Calculated properties

HSE06 with spin-orbit coupling run on TiOI2 (Imm2) finished: excess of the least direct gap over the band gap by HSE06 with spin-orbit coupling = 0.05 eV, narrowing of HSE06's band gap by spin-orbit coupling = 0.08 eV
DFT (r2SCAN) run on tetragonal Rh8IrAg3Zn12 (P4/mmm) finished: density = 10.68 g/cm³, energy above competing phases = 4 meV/atom, cohesive energy = 3.58 eV/atom, states at Fermi level = 0.24 per eV per atom
DFT-PBEsol run on Ti2CSn MAX phase finished: resistivity from phonons at 300 K (in the basal plane) = 10.94 μΩ cm, resistivity from phonons at 300 K (along c) = 24.14 μΩ cm, electron-phonon coupling constant λ = 0.245, electrons' mean free path at 300 K = 10.64 nm
DFT-PBEsol run on hexagonal cobalt monosilicide (CoSi) (P-62m) finished: resistivity at 300 K of a square wire 8 nm wide = 3.7 μΩ cm
r2SCAN+rVV10 run on tetragonal Li3WO3F3 (I-4m2) finished: density = 4.97 g/cm³, cohesive energy = 5.21 eV/atom, states at Fermi level = 0.023 per eV per atom
VASP (HSE06 on PBE+U geometries) run on strontium in Ga22In14N36 of thickness 10 nm finished: level above the valence edge = 0.8068 eV, barrier to electron capture = 0.218 eV, log10 of the SRH lifetime = -7.17 s, log10 of the internal quantum efficiency at 10 A/cm² = 1.51 %
DFT (r2SCAN) run on orthorhombic YPtZn2 (Pmmn) finished: density = 9.31 g/cm³, energy above competing phases = 32 meV/atom, cohesive energy = 3.97 eV/atom, states at Fermi level = 0.51 per eV per atom
DFT (r2SCAN) run on Tl7Fe2O2Cl8 (P4/mmm) finished: volume = 25.4 Å³ per atom
r2SCAN+rVV10 run on orthorhombic Rb3Mg2PbBi3 (Pmmn) finished: bulk modulus = 21 GPa
hybrid DFT (HSE06) run on gamma-copper monoiodide (F-43m) finished: theoretical smallest direct gap = 2.688 eV; vs lab value: band gap = 3.06 eV (sphalerite, 298 K)
DFT-PBEsol run on rutile tin(IV) oxide, -1.5% biaxial strain in the (001) plane finished: bulk modulus = 212 GPa; vs lab value: unstrained SnO2 (rutile, P42/mnm): bulk modulus = 218 GPa (K' fixed at 7)
DFT-PBEsol run on wurtzite ZnS (P63mc), +2% biaxial strain in the (0001) plane finished: hole mass (harmonic mean over directions) = 0.369 m_e, energy relative to the unstrained cell = 6.601 meV/atom, mean in-plane stress, positive in tension = 2.978 GPa; vs lab value: unstrained ZnS (P63mc): hole mass = 1.4 m_e (along c, top)
B3LYP-D3(BJ) run on Me3GeNMe2 at 150 °C finished: saddle energy on oxide = 0.00 eV, reaction energy on oxide = -0.65 eV
DFT-PBEsol run on hexagonal AgC6 (P6/mmm) (remark: doubtful) finished: lattice constant c = 6.042 Å
r2SCAN+rVV10 with independent particles and HSE06's gap, at long wavelengths run on monoclinic Sc(SO4)Br (C2/c), gap: HSE06, wavelength: 589, thickness: 500 finished: long-wave refractive index by independent particles = 1.78, long-wave birefringence by independent particles = 0.163
DFT (r2SCAN) run on monoclinic Gd2MgSiO6 (P2_1/c) finished: volume = 10.5 Å³ per atom